Calculated properties

HSE06 gives Na2MoO3(SeO3) (space group P213) a computed E_g of 5.1 eV.
r²SCAN+U gives CeClF2 (space group Cmcm, no. 63) a computed E_g of 1.8 eV.
r2SCAN gives intermetallic MnCu6Zn2 (space group C2/m, no. 12) a computed E_g of 0.0 eV.
PBEsol predicts that BaSrHf2O6 (barium strontium hafnium oxide) (space group R3, no. 146) (at a pressure of 5 GPa) has a computed E_g of 4.5 eV.
HSE06 gives BaPmAgTe3 (barium promethium silver telluride) (space group Cmcm, no. 63) (remark: 4f levels left out) a computed E_g of 1.3 eV.
HSE06 gives Cu3NiSe4 (copper nickel selenide) (space group P-43m, no. 215) a computed E_g of 0.0 eV.
DD-RSH-CAM gives Au2Se2BrCl (space group P1, no. 1) a computed E_g of 1.2 eV.
r2SCAN predicts that intermetallic Dy2PdZn16 (space group R3m, no. 160) (remark: 4f levels left out) has a computed E_g of 0.0 eV.
LDA predicts that Mg3BN3 (space group P4/mmm, no. 123) (ε_[001] = +2.4%, uniaxial) has a computed E_g of 0.5 eV.
PBEsol+D3(BJ) predicts that CB4Cl6O (space group R3m) has a computed E_g of 4.0 eV.
HSE06 gives GaNbO4 (space group C2/m) (+4.5% biaxial strain in the (001) plane, other dimensions held) a computed E_g of 4.9 eV.
r²SCAN+D3(BJ)-ATM predicts that AsP7S12 (space group P1, no. 1) has a computed E_g of 2.4 eV.
HSE06 gives Sc2Y4C3S3 (space group C2/c, no. 15) a computed E_g of 0.6 eV.
MS-PBEl gives SrCa4MgSe6 (strontium calcium magnesium selenide) (space group C2/m, no. 12) a computed E_g of 2.7 eV.
Experimentally, In0.5Ga0.5N (alloy, wurtzite, P63mc) has a band gap of 1.75 eV (film, 295 K, optical absorption). mBJ gives ordered In0.5Ga0.5N (space group P-4m2, no. 115) (ε_biax = +2% in the (100) plane, all other strains zero) a computed E_g of 1.2 eV.
AM05 gives Ba2MgAu (space group P4/mmm) a computed E_g of 0.0 eV.